Measured properties

According to lab measurements, Na3Fe2SbO6 (C2/m, 24 atoms per cell, 298 K, diffraction) has a unit cell volume of 270.7 Å³. In the laboratory, Ba2NiOsO6 (Fm-3m, 40 atoms per cell, 4 K, neutron powder diffraction) shows a unit cell volume of 517.7 Å³. In the laboratory, K3InCl6 (P21/c, 40 atoms per cell, 295 K, diffraction) shows a unit cell volume of 1106 Å³. According to lab measurements, C3H6ON8 (P21/c, Z = 4, 116 K, diffraction) has a unit cell volume of 692.6 Å³. In the laboratory, Zr (β, Im-3m, 2 atoms per cell) shows a unit cell volume of 47.32 Å³. In the laboratory, BaCuSi4O10 (Han blue, tetragonal, P4/ncc, Z = 4) shows a unit cell volume of 891.7 Å³. In the laboratory, GaH6C2SeCl3 (Pbcm, 52 atoms per cell, 120 K, diffraction) shows a unit cell volume of 815.6 Å³. According to lab measurements, K2GaP2 (P21/c, Z = 8, diffraction) has a unit cell volume of 1166 Å³. According to lab measurements, NdSbAu (P63/mmc, Z = 4, 295 K, diffraction) has a unit cell volume of 299.3 Å³. According to lab measurements, NbCo2 (Fd-3m, 24 atoms per cell, X-ray powder diffraction) has a unit cell volume of 312.1 Å³. According to lab measurements, La4Ni3O8 (I4/mmm, Z = 2, diffraction) has a unit cell volume of 411.6 Å³. According to lab measurements, Pu (δ, A1 (fcc), Fm-3m, 4 atoms per cell) has a unit cell volume of 99.56 Å³. According to lab measurements, Lu2Mn2O7 (Fd-3m, Z = 8, powder) has a unit cell volume of 945.5 Å³. In the laboratory, Hg3Th (Ni3Sn type, P63/mmc, 8 atoms per cell) shows a unit cell volume of 191.5 Å³. In the laboratory, RbFeBr3 (CsNiCl3 type, P63/mmc, Z = 2, 150 K, neutron powder diffraction) shows a unit cell volume of 296.2 Å³. According to lab measurements, Ni2Mo3O8 (P63mc, 26 atoms per cell, 300 K, powder diffraction) has a unit cell volume of 283.6 Å³. According to lab measurements, Ca3Fe2Ge3O12 (Ia-3d, 160 atoms per cell, 300 K, diffraction) has a unit cell volume of 1870 Å³. In the laboratory, ZnP2 (tetragonal, P41212, 24 atoms per cell) shows a unit cell volume of 481.8 Å³. In the laboratory, BaMo2P3O12 (R-3c, hexagonal axes, Z = 6, diffraction) shows a unit cell volume of 1460 Å³. According to lab measurements, PrSeF (PbFCl type, P4/nmm, 6 atoms per cell) has a unit cell volume of 116.9 Å³. In the laboratory, Bi2B3HO8 (Pbca, 112 atoms per cell, 293 K, diffraction) shows a unit cell volume of 1325 Å³. In the laboratory, LiLuF4 (scheelite type, I41/a, 24 atoms per cell) shows a unit cell volume of 278.9 Å³. According to lab measurements, OsTe2 (C2 (pyrite type), Pa-3, 12 atoms per cell, diffraction) has a unit cell volume of 259.7 Å³. In the laboratory, CdF2 (fluorite, Fm-3m, Z = 4, 298 K) shows a unit cell volume of 156.9 Å³. In the laboratory, Eu2TeO2 (I4/mmm, 10 atoms per cell, X-ray diffraction) shows a unit cell volume of 198.8 Å³. According to lab measurements, C4H9Cl2Si (P-1, 32 atoms per cell, 150 K, diffraction) has a unit cell volume of 381.3 Å³. According to lab measurements, In2VO5 (orthorhombic, Pnma, Z = 4, single crystal, 100 K, single-crystal x-ray diffraction) has a unit cell volume of 373.3 Å³. In the laboratory, ScU3Sb5 (P63/mcm, Z = 2, 293 K, diffraction) shows a unit cell volume of 455.4 Å³. In the laboratory, NaSb5O8 (P-1, Z = 2, diffraction) shows a unit cell volume of 466.3 Å³. According to lab measurements, Na2Ga2GeS6 (Fdd2, Z = 8, 293 K, diffraction) has a unit cell volume of 2051 Å³. In the laboratory, YMn6Sn4Ge2 (P6/mmm, 13 atoms per cell, 295 K, powder XRD) shows a unit cell volume of 219.1 Å³. In the laboratory, HgPr (CsCl type, Pm-3m, 2 atoms per cell) shows a unit cell volume of 54.87 Å³.